Simulation summary

We ran DD-r2SCANH with spin-orbit coupling on cubic double perovskite Sr$_2$AlSbO$_6$ and found that its computed energy band gap is 5.65 eV.

We ran GW (G0W0@PBE) on HfTiO$_4$ (I-4m2, tetragonal) ((1+1) SL) and found that its computed energy band gap is 4.00 eV. When HfTiO4 (orthorhombic, Pbcn) is measured, the optical gap is 3.42 eV (film, annealed, indirect allowed transition, XPS Hf:Ti 0.38:0.62, optical absorption).

We ran DD-r2SCANH with spin-orbit coupling on CsHI2Cl2 (C2/m) and found that its computed energy band gap is 3.48 eV.

When Li$_3$BiBr$_3$Cl$_3$ (P31m, trigonal) is calculated with r²SCAN, the computed energy band gap is 3.91 eV.

We ran HSE06 on Ba$_5$Bi$_2$O$_6$I$_4$ (C2/m, monoclinic) and found that its computed energy band gap is 3.86 eV.

When hexagonal LiO (P63/mmc) (at 6 GPa) is calculated with GW (G0W0@PBE), the computed energy band gap is 5.45 eV. When LiO (P63/mmc) at ambient pressure is measured, the optical gap is 3.0 eV (powder, 295 K, UV/Vis diffuse reflectance).

We ran HSE06 on K$_2$MgGeS$_4$ (I-4, tetragonal) and found that its computed energy band gap is 4.15 eV.

When SrCa$_3$ (Pm-3m, cubic) is calculated with PBEsol, the computed energy band gap is 0.00 eV.

When NaHgF4 (I-4m2) is calculated with HSE06, the computed energy band gap is 2.39 eV.

When Ca$_2$CrN$_3$ (P-1, triclinic) is calculated with G0W0 with spin-orbit coupling, the computed energy band gap is 1.74 eV.

We ran HSE06 on TlF$_2$ (P4/mmm, tetragonal) and found that its computed energy band gap is 1.98 eV.

We ran DD-r2SCANH with spin-orbit coupling on SnWO$_4$ (Cc, monoclinic) and found that its computed energy band gap is 2.25 eV. Experiment gives SnWO4 (β, cubic, P213) a band gap of 2.6 eV.

When HgBr$_2$ (Cmc2$_1$, orthorhombic) is calculated with HSE06, the computed energy band gap is 3.19 eV. Experiment gives it a band gap of 3.5 eV.

When Sr$_2$SiS$_3$F$_2$ (Pnma, orthorhombic) is calculated with HSE06, the computed energy band gap is 4.48 eV.

We ran HSE06 on Sr2SnSe4 (Ama2) and found that its computed energy band gap is 2.88 eV.

We ran r²SCAN on Cs$_3$Cd$_2$Cl$_2$F$_5$ (I4/mmm, tetragonal) and found that its computed energy band gap is 4.14 eV.

When Pt$_2$Cu$_2$Zn (I4/mmm, tetragonal) is calculated with r²SCAN, the computed energy band gap is 0.00 eV.

When LiSr2Mg (Pm-3m) is calculated with r²SCAN, the computed energy band gap is 0.00 eV.

We ran HSE06@PBE on ordered In0.25Ga0.25Al0.5N (Pm) and found that its computed energy band gap is 3.07 eV.

When As2O3 (C2) is calculated with HSE06, the computed energy band gap is 4.52 eV. When As2O3 (phase not stated) is measured, the band gap is 4.0 eV.

We ran r²SCAN on NaLi$_2$N (P6$_3$/mmc, hexagonal) and found that its computed energy band gap is 1.18 eV.

When CaMg2N2 (P-3m1) (-2.4% biaxial strain in the (0001) plane) is calculated with LDA, the computed energy band gap is 2.41 eV. When unstrained CaMg2N2 (trigonal P-3m1) is measured, the band gap is 3.2 eV (powder, 300 K, diffuse reflectance).

We ran HSE06 on CsSc(SO4)2 (P-3m1) and found that its computed energy band gap is 6.24 eV.

When Ba2AlTaO6 (P4/mmm) (+2% biaxial strain in the (001) plane) is calculated with HSE06@PBE, the computed energy band gap is 2.71 eV.

We ran HSEsol on CuAlSnSe$_4$ (I-4, tetragonal) and found that its computed energy band gap is 1.68 eV. Experiment gives CuAlSnSe4 (tetragonal) a band gap of 1.9 eV.

When ScHfZr$_2$ (P-6m2, hexagonal) is calculated with PBE, the computed energy band gap is 0.00 eV.

We ran HSE06 on Ba$_4$O$_3$(OH)$_2$ (P-3m1, trigonal) and found that its computed energy band gap is 3.81 eV.

We ran r²SCAN on half-Heusler TiCoAs and found that its computed energy band gap is 1.46 eV.

We ran HSE06 on CaCd$_3$O$_4$ (Pm-3m, cubic) and found that its computed energy band gap is 1.26 eV.

We ran PBEsol on TiCuSn (P63mc) and found that its computed energy band gap is 0.00 eV.

When YSc2AlN4 (Cmmm) is calculated with PBEsol (remark: doubtful: the gap is so narrow that the bands may be crossed or inverted), the computed energy band gap is 0.08 eV.

We ran GW (G0W0@PBE) on AlBN$_2$ (Pm, monoclinic) (+1.8% shear deformation between [010] and [100]) and found that its computed energy band gap is 2.99 eV.